DFT-LDA gives trigonal CaCd₂P₂ in P3̄m1, #164 a calculated min. direct gap of 0.901 eV. In the lab, CaCd2P2 (P-3m1) shows a band gap of 1.58 eV (powder, photoluminescence). GW (G0W0 from PBE) gives rhombohedral NaSbN₂ in R3̄m, #166 a calculated min. direct gap of 2.908 eV. SCAN predicts that halite (NaCl) (P = 4 GPa) has a calculated min. direct gap of 6.583 eV. In the lab, NaCl (rock salt, Fm-3m) at ambient pressure shows a band gap of 8.75 eV (mostly low-temperature values). HSE06@PBE gives 2H-SnS₂ in P3̄m1, #164 a calculated min. direct gap of 2.545 eV. Experimentally, it has a smallest direct gap of 2.88 eV (CdI2 type, single crystal, forbidden direct transitions, optical absorption). GW (G0W0 from PBE) predicts that cubic CdS in F4̄3m, #216 (+2% equibiaxial strain in (111)) has a calculated min. direct gap of 1.765 eV. Measurements on unstrained CdS (β, zincblende, F-43m) find a band gap of 2.5 eV. vdW-DF-C09 predicts that orthorhombic Ba₃Ti₂SnO₉ in Pmm2, #25 (+1.6% [100] uniaxial strain, lateral dimensions fixed) has a calculated min. direct gap of 2.127 eV. HSE06 hybrid DFT gives hexagonal-diamond Ge in P6₃/mmc, #194 a calculated min. direct gap of 0.311 eV. HSE06@PBE gives a 2D form of orthorhombic TlI in Cmcm, #63 (1L) a calculated min. direct gap of 3.380 eV. Experimentally, bulk TlI (Cmcm) has a band gap of 2.8 eV. HSE06@PBE gives InGaAlSb3 in Imm2 a calculated min. direct gap of 0.877 eV. HSE06@PBE gives a (110) slab of tetragonal ordered Mg₀.₅Cd₀.₅Te in I4̄2d, #122 (6.9 Å thin film) a calculated min. direct gap of 2.700 eV. DFT-LDA gives ZrGeO4 in I41/a a calculated min. direct gap of 4.050 eV. GW (G0W0 from PBE) gives rock-salt NaBr in Fm3̄m, #225 (P = 2 GPa) a calculated min. direct gap of 6.830 eV. In experiments on NaBr (NaCl structure, Fm-3m) at ambient pressure, the band gap is 7.5 eV (approximate value). HSE06@PBE predicts that TeI2 in P42/mnm has a calculated min. direct gap of 1.484 eV. HSE06@PBE predicts that dolomite CaMgC₂O₆ has a calculated min. direct gap of 7.748 eV. AM05 predicts that GaBP2 in P-4m2 (+3% biaxial strain in the (001) plane, other dimensions held) has a calculated min. direct gap of 0.759 eV. GW (G0W0 from PBE) gives hexagonal diamond Si (P = 4 GPa) a calculated min. direct gap of 1.760 eV. In experiments on Si (diamond, Fd-3m) at ambient pressure, the smallest direct gap is 3.35 eV (0 K, at zone centre). GGA-PBE predicts that trigonal AgAlS₂ in P3m1, #156 (-0.75% [0001] uniaxial strain) has a calculated min. direct gap of 1.884 eV. Measurements on unstrained AgAlS2 (chalcopyrite, I-42d) find a band gap of 3.13 eV. HSE03 gives monoclinic ordered W₀.₅Mo₀.₅S₂ in Pm, #6 a calculated min. direct gap of 1.961 eV. Experimentally, W0.5Mo0.5S2 (alloy, P63/mmc) has a smallest direct gap of 1.86 eV (300 K, A exciton transition energy, exciton binding not added). GGA-PBEsol predicts that monoclinic ordered Hf₀.₅Ti₀.₅O₂ in C2/m, #12 has a calculated min. direct gap of 3.011 eV. GLLB-SC gives zinc-blende CdTe (P = 1.5 GPa) a calculated min. direct gap of 1.582 eV. In experiments on CdTe (F-43m) at ambient pressure, the band gap is 1.44 eV. PBE0@PBE gives cubic Cs₂RbBiCl₆ in Fm3̄m, #225 a calculated min. direct gap of 5.656 eV. GGA-PBE gives tetragonal ordered Ge₀.₂₅Si₀.₇₅ in P4̄m2, #115 (biaxially strained by +3% in the (100) plane, cell otherwise fixed) a calculated min. direct gap of 0.571 eV. r2SCAN meta-GGA gives InGa5P6 in P3m1 (+5.4% shear strain between [1-100] and [11-20]) a calculated min. direct gap of 1.015 eV. GGA-PBEsol gives rhombohedral CdSnF₆ in R3̄, #148 a calculated min. direct gap of 3.889 eV.